Simulation summary

Experiment gives PbTe (Fm-3m) a Debye temperature of 136 K (from elastic constants, ultrasonic wave velocity). Within r2SCANh, altaite (PbTe) is found to have a ΘD of 186 K. In experiments on RbI (Fm-3m), the Debye temperature is 103 K (0 K). Within PBE0, B1 RbI is found to have a ΘD of 109 K. In experiments on CuInS2 (I-42d), the Debye temperature is 273 K (calorimetric, low-temperature heat capacity). Within HSE06, chalcopyrite CuInS2 (I-42d) is found to have a ΘD of 289 K. As measured, Mg2Ge (Fm-3m) has a Debye temperature of 492 K (from elastic constants measured by sound velocities at 80-300 K). antifluorite Mg2Ge (Fm-3m) was studied in HSEsol, where its ΘD equals 466 K.